Computed values

At the r2SCAN with HSE06's shift level, 56.2In2O3-25ZnO-18.8SnO2 glass (mol%) (remark: a learned potential made the glass) shows a refractive index n at λ = 633 nm of 2.146.
At the r2SCAN+rVV10 level, Y6PdSb2 (#189) shows a total spin moment (SOC included) of 4.52 μB per formula unit.
At the DFT-PBEsol level, Na2ScRuO6 (#225) shows an electronic density of states near the Fermi level (within about 0.2 eV) of 0.322 states/eV per atom, a Hill shear modulus of 70.99 GPa, an isotropic Young's modulus in the Voigt–Reuss–Hill (VRH) scheme of 183.6 GPa, an elastic constant C11 of 324.6 GPa, an elastic constant C12 of 59.57 GPa and an elastic constant C44 of 45.47 GPa.
According to DFT-HSE06, SrVO3 (#99) has an E_form of -2.9 eV per atom.
According to r2SCAN+rVV10, NiScInTe3 (#63) has a principal EFG component V_zz at the Ni site of 3.49 ×10²¹ V/m², an asymmetry parameter of the electric field gradient at Ni of 0.31, a magnitude of the Ni quadrupole coupling constant of 13.7 MHz, a highest Ni NQR frequency of 6.95 MHz, a principal EFG component V_zz at the Sc site of -1.01 ×10²¹ V/m² and an asymmetry parameter of the electric field gradient at Sc of 0.07.
According to HSE06+D3(BJ), C14H4Te12 (P-1) (at 3 GPa) has an average volume per atom of 17 Å³ per atom.
At the r2SCAN+rVV10 level, BaLu2Te4 (#62) shows an rms displacement of Te along the a axis at 298 K of 0.100 Å, an rms displacement u_rms of Te along [010] at T = 298 K of 0.096 Å and an rms displacement of Te along c at 298 K of 0.101 Å.
At the DFT-r2SCAN level, Au4InSnSb2 (#139) shows a 450 nm reflectance of 84 %, a 550 nm reflectance of 82 %, a 633 nm reflectance of 78 % and a 650 nm reflectance of 77 %.
According to DFT-r2SCAN, SrZnAsO (P-3m1) (at 600 K) has a 50% thermal conductivity accumulation frequency at 100 nm grain size of 65 cm^-1 and a 90% thermal conductivity accumulation frequency at 100 nm grain size of 152 cm^-1.
According to BEEF-vdW, Pb substituting for In in Zr6InAl (#123) (1 in 4) (remark: doubtful: it includes the strain energy of another functional's geometry) has an energy of substitution of 0.4 eV.
At the r2SCAN with spin–orbit coupling level, V3Co3Pt2 (#47) shows a net spin magnetization of 0.26 T.
According to DFT-r2SCAN, Cd2Zn5Te7 (R3m) has a conduction-band effective mass of 0.11 mₑ.
At the DFT-r2SCAN level, SrRhGeN (#129) shows an absorption cross section per unit volume of a small sphere in water from 400 to 700 nm of 20 μm²/μm³ and an absorption cross section per unit volume of a small sphere in water from 700 to 1350 nm of 8.3 μm²/μm³.
According to DFT-r2SCAN, Sr2AgIn8 (#123) has a Sr 4d projected DOS at the Fermi level (states/eV per Sr atom) of 0.52, an Ag 4d projected DOS at the Fermi level (states/eV per Ag atom) of 0.089, an In 5s projected DOS at the Fermi level (states/eV per In atom) of 0.10 and an In 5p projected DOS at the Fermi level (states/eV per In atom) of 0.42.
At the r2SCAN+rVV10 level, a MoSe2/PdSe2 van der Waals heterostructure shows an interlayer binding energy per unit area of 16.1 meV/Å^2, an interlayer distance of 3.36 Å and an interfacial dipole of -0.0295 eV.
According to r2SCAN+U, CsRb2PuBr6 (#14) has a magnitude of the Rb quadrupole coupling constant of 7.97 MHz and a highest Rb NQR frequency of 4.14 MHz.
At the r2SCAN with HSE06 band edges level, the Na/SiGe (001) interface shows a φ_Bn of 0.86 eV and a φ_Bp of 0.17 eV.
At the DFT-HSE06 level, K2NiCl5 (I4mm) shows a calculated minimum vertical gap between the valence and conduction bands of 1.43 eV.
At the r2SCAN+rVV10 level, Sr2Pd2Sb (#15) shows an unscreened Drude plasma frequency ħω_p of 1.99 eV, a lowest principal unscreened plasma frequency of 1.55 eV, a lowest-energy plasmon of 11.39 eV, a fraction of incident sunlight absorbed by an opaque specimen of 53 %, a light transmittance τ_v of a 10 nm layer of 37 % and a hyperbolic bandwidth of 0.00 eV.
At the r2SCAN+rVV10 level, 34BaO-8ZrO2-58TeO2 glass (mol%) (remark: a learned potential made the glass) shows a material density of 5.28 g/cm³.
According to r2SCAN+U and HSE06, FeV3O8 (#8) has an elastic stiffness C44 of 49.8 GPa, an elastic stiffness C55 of 55.6 GPa, an elastic stiffness C66 of 55.4 GPa, an elastic stiffness C15 of 2.8 GPa, an elastic stiffness C25 of -2.7 GPa and an elastic stiffness C35 of 15.4 GPa.
According to rMS-RPBEl, Ir substituting for Hf in Co2HfSi2 (I4/mmm) (1 in 5) has an electronic density of states near the Fermi level (within about 0.4 eV) of 0.501 states/eV per atom.
At the DFT (LDA) level, V5Ni (#65) (at 6 GPa) shows an electronic density of states near the Fermi level (within about 0.2 eV) of 1.132 states/eV per atom.
At the r2SCAN with HSE06 band edges level, a Hg-on-Ag antisite in Ag2HgSiS4 (#121) (in the growth that favours it most) shows a formation energy with the Fermi level at midgap of 0.14 eV.
At the r2SCAN+rVV10 level, Pd(NO3)2 (P21/c) shows a hole effective mass at 2° from the c axis of 2.3 mₑ, a hole effective mass along b of 4.2 mₑ and a m_h* (2° from a*) of 39 mₑ.
At the r2SCAN+rVV10 level, C15H13Br4NO4 (P-1) shows an average Bader volume per C atom of 8.7 Å3, an average Bader volume per H atom of 6.5 Å3, an average Bader volume per O atom of 14.3 Å3, an average Bader volume per N atom of 14.5 Å3 and an average Bader volume per Br atom of 34.6 Å3.
At the DFT-r2SCAN level, LaTiAsO (#129) shows an average Bader volume per La atom of 20.1 Å3, an average Bader volume per Ti atom of 12.9 Å3, an average Bader volume per As atom of 31.7 Å3 and an average Bader volume per O atom of 13.7 Å3.
According to DFT-r2SCAN, TiNb2Ga (P4/mmm) has a Re(ε) at 633 nm of 0.27 and an optical dielectric constant (imaginary part, 633 nm) of 32.
At the DFT-PBEsol level, KN3 (#166) (remark: without LO-TO splitting) shows a maximum zone-center phonon frequency (no LO-TO splitting) of 2171 cm^-1. Measurements on KN3 (I4/mcm) find a highest zone-centre phonon of 2030 cm⁻¹ (powder, IR spectroscopy).
According to DFT-r2SCAN, La2(SeO3)3 (#62) has a centre of the most intense infrared absorption band of 668 cm^-1, an integrated intensity of the strongest infrared absorption band of 1515 km/mol, a total infrared absorption intensity of 8270 km/mol and a wavenumber of the highest-lying longitudinal polar phonon of 862 cm^-1.
According to DFT-r2SCAN, Sc2TiO5 (#36) (at 600 K) has a lattice thermal conductivity along the a axis within a single 100 nm grain of 4.0 W m-1 K-1, a lattice thermal conductivity κ_L of an individual 100 nm crystallite along the b axis of 3.2 W m-1 K-1 and a phonon thermal conductivity in the c direction inside one 100 nm grain of 3.6 W m-1 K-1.
According to r2SCAN+rVV10, PtSO4 (#23) has a m_h* (DOS) of 11 mₑ, an effective density of states in the valence band at room temperature of 8.8e+20 cm^-3 and a VB1–VB2 splitting of 0.05 eV.